When C40 TaSi2 (P6422) (-0.75% biaxial strain in the (0001) plane) is calculated with GGA-PBEsol, the cell volume per atom is 14.1 Å³/atom. Measurements on unstrained TaSi2 (P6422) find a volume of 14.47 Å³/atom (diffraction).
When Li2 O3 Ti1 (Imm2) is calculated with revM06, the calculated direct gap Eg,dir is 6.304 eV.
When strontium incorporated on the silver sublattice in Ag1 Nb1 Rb2 S4 (Fddd) is calculated with r2SCAN+rVV10 with HSE06 band edges (remark: further charges may be stable), the emission linewidth at 300 K for hole capture by the 0 charge state is 0.38 eV.
We ran r²SCAN on Y4ScAg (P4/mmm) and found that its net magnetization is 0.12 Bohr magnetons per atom.